Calculated properties

| compound | symmetry | system | measured | method | remark | result |
|---|---|---|---|---|---|---|
| MgTe₂ | Pa-3, No. 205 | lattice parameters set to RuTe₂ values | - | HSE | doubtful: the step to a band edge, which was taken from another method's bands, may not hold here | calculated smallest direct gap 0.860 eV |
| NiF3 | P21/c | - | - | r2SCAN+U | - | density 4.35 g/cm³ |
| TaNb (010) surface | Cmmm, No. 65 | slab thickness = 9.3 Å | - | AM05 | - | calculated band gap 0.00 eV |
| NaCa₄Al₃O₉ | R-3, No. 148 | - | NaCa4Al3O9 (phase not stated): refractive index 1.71 (at 589 nm, greatest principal value) | r2SCAN, of the electrons alone, at long wavelengths | - | refractive index 1.737; birefringence 0.005 |
| BaGe | Cmcm | - | - | PBEsol with the coupling to phonons | - | Sommerfeld coefficient γ 1.89 mJ/(mol K²) |
| Cs₂CrSe₂ | Cmcm, No. 63 | - | - | GGA-PBE | - | net magnetic moment 0.00 μB/atom |
| Na₂LiAlF₆ | Pna2₁, No. 33 | - | - | r2SCAN+rVV10 | without LO-TO splitting | highest zone-center phonon frequency 710 cm-1 |
| rock-salt SrTe | Fm-3m, No. 225 | under an applied pressure of 2 GPa | SrTe (Fm-3m) at ambient pressure: smallest direct gap 3.6 eV (optical spectroscopy) | WC | - | calculated band gap 1.41 eV |
| Cu₄VSeCl₆ | F-43m, No. 216 | - | - | r2SCAN+U | - | largest atomic moment 2.48 μB; magnetisation 0.04 T; size of the spin polarisation at Fermi level 97 %; lead of parallel spins over the best other order 104 meV per magnetic atom |
| MoNiP₈ | P-31c, No. 163 | - | volume 14.63 Å³/atom (diffraction) | GGA-PBEsol | - | volume 14.4 Å³/atom |
| ReTc₅Sn₂As₁₂ | Cmc2₁, No. 36 | - | - | HSE | - | calculated least direct gap 1.26 eV; calculated band gap with spin-orbit coupling 1.05 eV |
| hexagonal ZnS | - | (0001) plane strained biaxially by +0.75% | unstrained ZnS (P63mc): volume 19.81 Å³/atom (diffraction) | r²SCAN | - | volume 19.8 Å³/atom |